{"compound": "Ag(C4H4N2)(NO2)", "space_group": "C2/c", "method": "r2SCAN+rVV10", "elastic modulus c11 [GPa]": 31.5, "elastic modulus c12 [GPa]": 28.2, "elastic modulus c13 [GPa]": 19.6, "elastic modulus c22 [GPa]": 43.3, "elastic modulus c23 [GPa]": 15.5, "elastic modulus c33 [GPa]": 30.5}
{"compound": "Ca4Au3Si", "space_group": "Pmm2", "method": "r2SCAN", "remark": "metallic, and in good metals electrons carry most of the heat", "Pugh ratio (K/G)": 2.51, "P-wave velocity V_P [km/s]": 3.48, "transverse acoustic velocity [km/s]": 1.77, "mean sound velocity v_m [km/s]": 1.99, "Debye temperature [K]": 202, "κ_min [W m-1 K-1]": 0.46}
{"compound": "Lu1 O2 Sc1", "space_group": "R-3m", "method": "r2SCAN", "modulus of the scandium nuclear quadrupole coupling e²Qq/h [MHz]": 74.3, "highest zero-field quadrupole resonance frequency of the Sc nuclei [MHz]": 15.9, "V_zz(O) [×10²¹ V/m²]": -1.96, "η of the EFG at O": 0.00, "modulus of the oxygen nuclear quadrupole coupling e²Qq/h [MHz]": 1.21, "highest zero-field quadrupole resonance frequency of the O nuclei [MHz]": 0.363}
{"compound": "BaAgF6", "space_group": "R-3m", "method": "r2SCAN", "remark": "has imaginary modes; may be too low, without LO-TO splitting", "maximum phonon wavenumber [cm-1]": 565}
{"compound": "La3 Ni2 Y1", "space_group": "C2/m", "method": "r2SCAN", "3d orbital population per Ni atom (occupied states)": 8.8, "mean energy of the filled nickel 3d states measured from the Fermi level [eV]": -2.05}
{"compound": "Ba2 Hf1 Se4", "space_group": "I4/mmm", "system": "(001) in-plane biaxial strain of +1.5%", "method": "PET-OMAD-S+D3(BJ) (machine-learned potential)", "frequency of the lowest Γ-point optical mode (negative values denote imaginary frequencies) [cm-1]": 22.06}
{"compound": "Sn2Si7C", "space_group": "R3m", "system": "-0.75% biaxial strain in the (0001) plane", "method": "MACE-MPA-0 (machine-learned potential)", "frequency of the lowest Γ-point optical mode (negative values denote imaginary frequencies) [cm-1]": 45.58}
{"compound": "TiCr2", "space_group": "Fd-3m", "system": "+3% biaxial strain in the (001) plane", "method": "HSEsol", "remark": "without LO-TO splitting", "ω_max(Γ) [cm-1]": 403}
{"compound": "orthorhombic CaZrO3", "system": "Fe on the Zr site", "method": "r2SCAN with HSE06 band edges", "(2+/+) double donor level above the valence band [eV]": 0.72, "(2+/+) double donor level below the conduction band [eV]": 4.92, "(+/0) donor level above the valence band [eV]": 1.93, "donor ionization energy (+/0) [eV]": 3.71, "acceptor ionization energy (0/−) [eV]": 1.96, "(0/−) acceptor level below the conduction band [eV]": 3.68}
{"compound": "ScGe (010)/CoAl (110)", "method": "r2SCAN+rVV10", "work of separation W_sep [J/m2]": 2.56, "shortest interatomic distance across the interface [Å]": 2.42, "junction contact potential [eV]": -2.16}
{"compound": "Fr2RbScBr6", "space_group": "Fm-3m", "method": "r2SCAN+rVV10", "energy above the convex hull [meV atom⁻¹]": 24, "crystallographic density D_x [g/cc]": 4.47, "E_form (SOC) [eV/atom]": -2.009}
{"compound": "Ir3 Rh3 V2", "space_group": "Pmmm", "method": "r2SCAN", "perceptual lightness L*": 88, "color coordinate a*": -1, "b* (CIELAB color)": -3, "CIELAB chroma": 3}
{"compound": "Au2 Li1 N1 Zr3", "space_group": "Fd-3m", "method": "r2SCAN", "crystallographic density D_x [g/cc]": 9.90, "energy relative to competing phases [meV atom⁻¹]": 42, "cohesive energy E_c [eV/atom]": 5.26, "Fermi-level density of states [per eV per atom]": 0.61}
{"compound": "Al1 Pd3 Sc2", "space_group": "P-3m1", "system": "(10-10) facet, t_film = 11.7 Å", "method": "HSEsol", "near-Fermi-level density of states (DOS, window half-width ≈ 0.2 eV) [states/eV per atom]": 0.476}
{"compound": "ordered SrS0.25Se0.75", "space_group": "Pmmm", "method": "r2SCAN+D3(BJ)", "ε(0)": 10.3}
{"compound": "Li1 O8 Pa2 U1", "space_group": "F222", "method": "r2SCAN", "effective density of states in the valence band at 300 K [cm^-3]": 8.6e+20, "energy separation to the next valence band of the same spin [eV]": 1.82, "energy spacing ΔE between the α- and β-spin valence-band tops [eV]": 1.87}
{"compound": "As4 In7 P2 Sb1", "space_group": "R3m", "system": "2 GPa", "method": "r2SCAN", "atomic volume [Å3/atom]": 27.7}
{"compound": "Fe1 N1", "space_group": "F-43m", "method": "r2SCAN", "crystallographic density D_x [g/cc]": 5.30, "energy relative to competing phases [meV atom⁻¹]": -106, "cohesive energy E_c [eV/atom]": 4.88}
{"compound": "hexagonal C (0001)/PtCoO2 (0001)", "method": "r2SCAN+rVV10", "work of separation W_sep [J/m2]": 1.40, "shortest interatomic distance across the interface [Å]": 2.19, "junction contact potential [eV]": -1.01}
{"compound": "S24 Sb9 Sc7", "space_group": "P1", "system": "gap: HSE06, wavelength: 1310, height: 262", "method": "MPB, on r2SCAN with the gap of HSE06", "smallest distance between the centers of two waveguides for 1310 nm light [nm]": 964}
{"compound": "cubic Sc2O3", "system": "vacancy–F defect pair (Vac_{Sc}–F_{O})", "method": "r2SCAN", "remark": "the host may rearrange around F_O–v_Sc(+2); the host may rearrange around F_O–v_Sc(+1)", "(2+/+) double donor level above the valence band [eV]": -0.02}
{"compound": "CsMnI3", "space_group": "P63/mmc", "system": "(10-10) surface, ending in CsI over 2 I", "method": "r2SCAN+U+rVV10", "surface energy [J/m2]": 0.16}
{"compound": "Au1 Ba2 Co1", "space_group": "R3m", "system": "at the lattice parameters of Ba2IrAu", "method": "r2SCAN", "remark": "doubtful", "average band velocity magnitude at E_F [10⁵ m/s]": 1.741}
{"compound": "As4 Cu1 H10 O16", "space_group": "P-1", "method": "r2SCAN+rVV10", "average electron effective mass [m₀]": 32.00}
{"compound": "C7H3NO4Pb", "space_group": "P2_1/c", "method": "HSE06", "computed band gap [eV]": 3.90}
{"compound": "ilmenite NaSbO3", "method": "r2SCAN", "m*_DOS (electrons) [m₀]": 0.42, "conduction-band effective DOS at 300 K [cm^-3]": 6.8e+18, "energy of the next conduction band above the lowest one [eV]": 3.19, "effective mass (holes) [m₀]": 9.9, "hole DOS effective mass [m₀]": 21, "effective density of states in the valence band at 300 K [cm^-3]": 2.4e+21}
{"compound": "ScGe", "space_group": "Cmcm", "system": "at 600 K", "method": "r2SCAN", "median free path ℓ of the phonons that carry heat [nm]": 19, "v_median of heat-carrying phonons [km/s]": 2.9, "κ-weighted median phonon relaxation time [ps]": 5.3}
{"compound": "P-4m2 InGaSb2(100) [zincblende (110)] on R-3m KPrTe2(10-14)", "method": "r2SCAN+rVV10", "work of separation W_sep [J/m2]": 0.48, "shortest interatomic distance across the interface [Å]": 3.01, "interface dipole potential step ΔV [eV]": 0.71}
{"compound": "Au1 Tl2", "space_group": "I4/mcm", "method": "r2SCAN", "atomic volume [Å3/atom]": 25.6, "experiment": "volume 24.60 Å³/atom (diffraction)"}
{"compound": "B3 Co1 V1", "space_group": "Cmcm", "system": "(131) facet, spin polarization neglected", "method": "r2SCAN", "surface energy [J/m2]": 2.46}
{"compound": "S6 Tb3 Zr1", "space_group": "Pnnm", "method": "r2SCAN+rVV10", "shear modulus μ [GPa]": 47, "E-modulus [GPa]": 120}
{"compound": "B4 Co2 Ta1", "space_group": "Immm", "method": "SCAN+rVV10", "remark": "doubtful: it includes the strain energy of another functional's geometry", "formation energy [eV/atom]": -0.46}